Simulation summary

TiN(100) (Fm-3m)/PbCl<sub>2</sub>(100) (Pnma) interface; r²SCAN+rVV10 with HSE06 band edges (remark: this method failed a lab check: a barrier's change between two metals on one substrate); Schottky barrier to the valence band: 3.96 eV
Mg<sub>2</sub>AuGaSe<sub>4</sub> (I-42m, #121); HSE06; calculated energy band gap: 1.88 eV
LiPt<sub>2</sub>Al<sub>4</sub> (R-3m, #166), wavelength: 800, thickness: 10; PBEsol; a*: 10; CIELAB b*: 50; CIELAB chroma: 51; solar absorptance α<sub>s</sub> (flat surface): 26 %; luminous transmittance in daylight (10 nm film): 72 %; width of the hyperbolic energy window: 0.00 eV
PtAgCu<sub>3</sub> (I4mm, #107), neutral hydrogen in an interstitial position, calculated in a cell of 25 atoms; r2SCAN; greatest distance moved by any host atom: 0.099 angstrom
(001) Zr<sub>8</sub>CN<sub>2</sub> surface (C2/m, #12), terminated by Zr<sub>4</sub>N over C; r2SCAN; vacuum work function: 4.02 eV
InTa<sub>4</sub>Te<sub>6</sub>Se<sub>2</sub> (Imm2, #44); r²SCAN+rVV10; absolute local spin moment on Ta including SOC: 0.14 μ_B; spin contribution to the total magnetic moment with SOC: 0.96 μB per formula unit
Ir(111)/TaN-terminated ε-TaN-structured TaN(0001) interface; r²SCAN+rVV10; interface spacing: 2.11 angstrom
tetragonal Fe<sub>3</sub>B (I-4, #82); r2SCAN; net magnetization: 2.15 T; P(E<sub>F</sub>): -33 %; vs measured: saturation magnetisation = 1.61 T (tetragonal, 298 K)
ZnGa<sub>2</sub>SnN<sub>4</sub> (I-4, #82); MACE-MPA-0+D3(BJ) (machine-learned potential); heat of formation: -0.36 eV/atom
Ba<sub>2</sub>CaCo<sub>2</sub>O<sub>6</sub> (R-3m, #166); r²SCAN+U; heat of formation: -2.20 eV/atom
Ba<sub>2</sub>CuUO<sub>6</sub> (I4/m, #87); r²SCAN+U; heat of formation: -2.92 eV/atom
cupromolybdite (Cu<sub>3</sub>Mo<sub>2</sub>O<sub>9</sub>); r2SCAN; crystal density: 4.51 g/cm³; E<sub>hull</sub> (compound itself excluded from the hull): 10 meV per atom; atomisation energy per atom: 4.98 eV/atom
Rh3NiAl6 (P3m1), (11-20) surface, 8.2 Å film; r2SCAN; average distance from each atom to its closest neighbor: 2.478 angstrom; film thickness measured between the outermost atomic centers: 6.222 angstrom; minimum atomic pair distance r<sub>min</sub>: 2.414 angstrom
ordered Mg<sub>0.5</sub>Hg<sub>0.5</sub>Cl<sub>2</sub> (C2/m, #12); r²SCAN+rVV10 shifted to the HSE06 gap; static index of refraction (electronic only): 1.88; electronic part of the relative permittivity (ε<sub>el</sub>): 3.53; refractive index at 589 nm: 1.92; static electronic birefringence: 0.075; 589 nm birefringence: 0.082; Abbe's number: 28
BaMnC (P4/nmm); r²SCAN+rVV10; density of states at the Fermi level: 0.30 per eV per atom
BaTe3 (P-421m), (100) surface, ending in Te over BaTe, from the bulk band edges; r²SCAN+rVV10; conduction band minimum below the vacuum level: 4.34 eV
Na<sub>2</sub>FeF<sub>5</sub> (C2/c, #15); r²SCAN+U; energy above the ground-state hull: 11 meV per atom; crystal density: 3.08 g/cm³
ordered GaP<sub>0.2</sub>As<sub>0.8</sub> (I-4m2, #119); GFN1-xTB (tight binding) (remark: without LO-TO splitting); maximum zone-center phonon frequency (no LO-TO splitting): 313 cm⁻¹
TlFeSe<sub>2</sub> (C2/m, #12); r²SCAN+rVV10 and HSE06; static dielectric constant κ: 21.1
Mn<sub>3</sub>Se<sub>2</sub>S<sub>4</sub> (P3m1, #156); r²SCAN+rVV10; Mn 3d partial density of states at the Fermi level per eV per Mn atom: 0.12; Se 4p partial density of states at the Fermi level per eV per Se atom: 0.19; S 3p partial density of states at the Fermi level per eV per S atom: 0.17
melilite-type Ho<sub>2</sub>Be<sub>2</sub>SiO<sub>7</sub>; r2SCAN; cell volume per atom: 10.4 Å^3/atom; vs measured: volume = 10.52 Å³/atom (diffraction)
Ba<sub>2</sub>AgLiTe<sub>2</sub>F<sub>2</sub> (P-4m2, #115); HSE06; calculated energy band gap: 2.91 eV
CaCd2ZnTe4 (I-4); PBEsol; heat of formation: -0.59 eV/atom
Hg<sub>3</sub>O<sub>2</sub>Cl<sub>2</sub> (P2<sub>1</sub>/c, #14); r2SCAN; stiffness coefficient c<sub>46</sub>: -3.2 GPa